When RbAg2Sc3Te6 (C2/m, monoclinic) is calculated with r²SCAN+rVV10, the energy above hull (E_hull) is 11 meV atom⁻¹, the cohesive energy (E_coh) is 4.02 eV atom⁻¹, the mass density is 5.40 g/cm³ and the ΔHf (incl. SOC) is -1.107 eV atom⁻¹. When ordered Mg0.5Zn0.5O (P3m1, trigonal) is calculated with r²SCAN, the average volume of magnesium atoms by Bader partitioning is 4.7 Å^3, the average volume of zinc atoms by Bader partitioning is 10.4 Å^3 and the average volume of oxygen atoms by Bader partitioning is 13.8 Å^3. When CrMnCuAu (I-4m2) is calculated with r²SCAN, the PDOS(EF) of chromium 3d orbitals per eV per atom of Cr is 0.43, the PDOS(EF) of manganese 3d orbitals per eV per atom of Mn is 0.33, the PDOS(EF) of copper 3d orbitals per eV per atom of Cu is 0.093 and the PDOS(EF) of gold 5d orbitals per eV per atom of Au is 0.060. When La3NiSn3Ge2 (P-62m) is calculated with r²SCAN, the principal EFG component Vzz at the La site is 4.98 ×10²¹ V/m², the (Vxx − Vyy)/Vzz at the La site is 0.21, the abs(CQ) for La is 24.8 MHz, the maximum lanthanum nuclear quadrupole resonance (NQR) frequency is 5.30 MHz, the principal EFG component Vzz at the Ni site is 0.79 ×10²¹ V/m² and the (Vxx − Vyy)/Vzz at the Ni site is 0.00. We ran r²SCAN, corrected for spin-orbit coupling on beta-Ti3Au (Pm-3n, cubic) and found that its formation energy per atom is -0.42 eV atom⁻¹. When the (111) surface of Sc4Ir5Ga (P4/mmm) is calculated with r²SCAN, the E_surf is 1.95 J/m². We ran evGW0@r²SCAN on K2CaZrS4 (P2/m, monoclinic) and found that its calculated band gap is 2.97 eV. When n-type conduction in CsAlMo2O8 (cesium aluminum molybdate) (P-3m1, trigonal) is calculated with HSE06 + spin-orbit coupling, the Seebeck coefficient S at room temperature and doping concentration 1e+18 cm⁻³ is -743 uV/K, the Seebeck coefficient S at room temperature and doping concentration 1e+19 cm⁻³ is -544 uV/K, the Seebeck coefficient S at room temperature and doping concentration 1e+20 cm⁻³ is -349 uV/K and the Seebeck coefficient S at room temperature and doping concentration 1e+21 cm⁻³ is -166 uV/K. When W2CrMn5B2 (P4/mbm, tetragonal) is calculated with r²SCAN, the cell volume per atom is 11.2 Å³/atom. When Cd2ZnTe3 (Cc) is calculated with r²SCAN + spin-orbit coupling, the Seebeck coefficient α (undoped, direction of maximum σ, T = 600 K) is -638 uV/K, the Seebeck coefficient α (undoped, direction of maximum σ, T = 900 K) is -413 uV/K, the intrinsic S at T = 600 K along the principal axis with the second-largest σ is -642 uV/K, the intrinsic S at T = 900 K along the principal axis with the second-largest σ is -416 uV/K, the Seebeck coefficient α without doping (third most conductive axis, T = 600 K) is -630 uV/K and the Seebeck coefficient α without doping (third most conductive axis, T = 900 K) is -408 uV/K. When n-type conduction in Al2GeTe (I-42d, tetragonal) is calculated with r²SCAN + spin-orbit coupling, the Seebeck coefficient S at T = 600 K and doping concentration 1e+18 cm⁻³ is -578 uV/K, the Seebeck coefficient S at T = 600 K and doping concentration 1e+19 cm⁻³ is -381 uV/K, the Seebeck coefficient S at T = 600 K and doping concentration 1e+20 cm⁻³ is -195 uV/K and the Seebeck coefficient S at T = 600 K and doping concentration 1e+21 cm⁻³ is -69 uV/K. We ran r²SCAN with HSE06 band edges on Mn on Si's site in BaSi6ON8 (Imm2) (site 8e at 0.2 0.34 0.97) and found that its (0/1-) level relative to the valence band maximum is 2.41 eV, its (0/1-) level's depth below the conduction band minimum is 3.22 eV, its (1-/2-) level relative to the valence band maximum is 3.13 eV, its (1-/2-) level's depth below the conduction band minimum is 2.50 eV and its (2-/3-) level relative to the valence band maximum is 5.43 eV. When Cs3Sc2NpSe6 (C2/m) is calculated with r²SCAN+rVV10, the energy above hull (E_hull) is 14 meV atom⁻¹, the cohesive energy (E_coh) is 4.49 eV atom⁻¹, the mass density is 5.45 g/cm³ and the ΔHf (incl. SOC) is -1.815 eV atom⁻¹. We ran r²SCAN+rVV10 on P21/c La2Si2O7(001) on Pnma GeSe(100) and found that its shortest nearest-neighbor distance across the interface is 1.89 Å. When SrAg3F6 (Cmmm, orthorhombic) is calculated with r²SCAN, the mean Bader charge on silver atoms is 0.92 e, the mean Bader charge on strontium atoms is 1.73 e and the mean Bader charge on fluorine atoms is -0.75 e. We ran r²SCAN on Ag6InBi (Pmm2) and found that its ε1 at 633 nm is -16 and its dielectric loss factor ε″ at 633 nm wavelength is 20. We ran r²SCAN+U+rVV10 and HSE06 on Co(BF4)2 (cobalt(II) tetrafluoroborate) (C2/c, monoclinic) and found that its highest longitudinal-optic (LO) polar mode frequency is 1337 cm-1. We ran r²SCAN+U on BiMnSbO6 (P-31c, trigonal) and found that its elastic tensor component C11 is 294 GPa, its elastic tensor component C12 is 128 GPa, its elastic tensor component C13 is 103 GPa, its elastic tensor component C33 is 184 GPa, its elastic tensor component C44 is 77.7 GPa and its elastic tensor component C15 is 23.0 GPa. When ScCu4Au (F-43m, cubic) is calculated with r²SCAN, the imaginary part of the interband dielectric function at 3 eV is 11 and the imaginary part of the interband dielectric function at 5 eV is 7.6. When Sc2BiSe (P6_3/mmc, hexagonal) is calculated with r²SCAN+rVV10, the mass density is 6.74 g/cm³, the energy relative to the most stable decomposition products is 24 meV atom⁻¹, the cohesive energy (E_coh) is 4.76 eV atom⁻¹ and the DOS at the Fermi level is 0.63 per eV per atom. We ran r²SCAN on BaIn2Al (Cmcm) and found that its calculated band gap is 0.00 eV. We ran r²SCAN+rVV10 on TlAgBi2SnS5 (R3m, rhombohedral) and found that its K0 is 56 GPa. We ran WC on bcc nickel and found that its magnetic moment per atom is 0.50 μB/atom. In the lab, Ni (bcc, Im-3m) shows a saturation moment per atom of 0.52 μB (film under 3.5 nm thick on GaAs(001)). We ran HSE06 on cubic ZIS and found that its calculated smallest direct gap is 2.48 eV. Experiment gives ZnIn2S4 (hexagonal, P63mc) a band gap of 2.5 eV (powder, 300 K, UV-Vis diffuse reflectance).